Rb₅SiO₄(OH) (#12), positive charge carriers (holes) | r2SCAN+SOC (remark: The holes are so heavy that they may hop rather than move in bands, which the calculation assumes) | Seebeck coefficient at 900 K (doping 1e+18 per cm³): 839 μV/K | Seebeck coefficient at 900 K (doping 1e+19 per cm³): 641 μV/K | Seebeck coefficient at 900 K (doping 1e+20 per cm³): 442 μV/K | Seebeck coefficient at 900 K (doping 1e+21 per cm³): 242 μV/K
SiS2 (P21/c), holes | HSE06+SOC | highest power factor over relaxation time (300 K): 20 ×10¹⁰ W/(m K² s) | highest power factor over relaxation time (600 K): 34 ×10¹⁰ W/(m K² s) | highest power factor over relaxation time (900 K): 37 ×10¹⁰ W/(m K² s)
SrMgOsO₆ (#149) | r²SCAN | electron mass (in the ab plane): 1.3 m_e | electron mass (along c): 1.1 m_e
Li2NiIn (F-43m) | r²SCAN | contrast of the reflectance between polarisations at 532 nm: 0 points
Mg5Ti13O30 (Cm) | r2SCAN+U | electron effective mass: 9.10 m_e
La₅Y₁₁O₂₄ (#1) | r²SCAN | computed least direct gap: 4.20 eV
wurtzite zinc monosulfide | HSEsol | volume: 19.3 Å³/atom [observed: volume = 19.81 Å³/atom (diffraction)]
P6/mmm NbB₂(101̄1)/Ia3̄ Lu₂O₃(110) | r2SCAN+rVV10 (remark: this method failed a lab check: work of separation) | work of separation: 1.35 J/m²
kyawthuite (bismuth antimonate) (#15) | AM05 | lattice constant a: 12.033 Å | lattice constant b: 4.931 Å | lattice constant c: 5.554 Å | cell angle β: 104.47 degrees [observed: b = 4.889 Å (powder XRD, on the paper's own axes)]
Ni₉Cu₂Zn (#123) | r²SCAN | magnetisation: 0.44 T | spin polarisation at Fermi level: -54 %
gallium monophosphide | HSE | computed least direct gap: 2.79 eV | computed band gap with spin-orbit coupling: 2.23 eV [observed: smallest direct gap = 2.8 eV, band gap = 2.3 eV (zinc-blende, indirect)]
cubic diamond (carbon), aluminum-vacancy complex | HSE (remark: Al_C–v_C(-3) may not be converged; shallow levels aren't counted) | lowest stable charge: -3 e
MnFe₆Co₂ (#12) | r²SCAN | nearest neighbours (Fe–Co): 2.41 Å | nearest neighbours (Fe–Fe): 2.42 Å | nearest neighbours (Mn–Co): 2.50 Å
Na₄ScPu₃S₈ (#166) | r²SCAN | mean Bader basin volume (Na): 9.4 Å³ | mean Bader basin volume (Sc): 10.6 Å³ | mean Bader basin volume (Pu): 20.2 Å³ | mean Bader basin volume (S): 32.2 Å³
FeSb2F8 (P-1) | r2SCAN+U+rVV10 | sizes of spin moments (with spin-orbit coupling, Fe): 3.44 μB
alpha-PbO2-type germanium(IV) oxide (#60) | AM05 | lowest optical phonon at the zone centre (negative if imaginary): 178.4 cm⁻¹
P4̄3m Cu₃TaSe₄(110)/F4̄3m BP(110) | r2SCAN+rVV10 | shortest distance across: 2.12 Å
FrV₂Br₆ (#12) | HSE | computed band gap: 1.14 eV
BaAuGe (#194) | r²SCAN | reflectance (450 nm): 44 % | reflectance (550 nm): 59 % | reflectance (633 nm): 53 % | reflectance (650 nm): 54 %
BiMgZnInO₆ (#33) | derived from HSE06 and from an estimate of the branch point (r2SCAN) | shifted height of the branch point above the conduction-band bottom: 1.150 eV
Y2CuS4 (P21/c) | r²SCAN | electrons per atom (filled shells, Y 4d): 1.8 | electrons per atom (filled shells, Cu 3d): 9.7 | band centre from the valence band top (filled shells, Cu 3d): -1.82 eV | electrons per atom (filled shells, S 3p): 4.7 | band centre from the valence band top (filled shells, S 3p): -3.08 eV
ScNiC₂ (#129) | r²SCAN | shear modulus: 100 GPa | Young's modulus: 257 GPa | Poisson ratio: 0.28 | density: 5.22 g/cm³ | hydrostatic bulk modulus: 197 GPa | universal anisotropy index: 0.65
SrPt₂O₄ (#88) | r²SCAN | unscreened plasma energy of free electrons: 2.22 eV | least unscreened plasma energy over polarisations: 1.94 eV | lowest plasmon: 2.13 eV | width of clear window above plasmon: 0.54 eV | plasmonic quality −ε1/ε2 at 633 nm: 0.23 | sunlight absorbed by an opaque piece: 54 %
La8MgCo2 (C2/m) | r²SCAN | magnetic moment: 0.07 μB/atom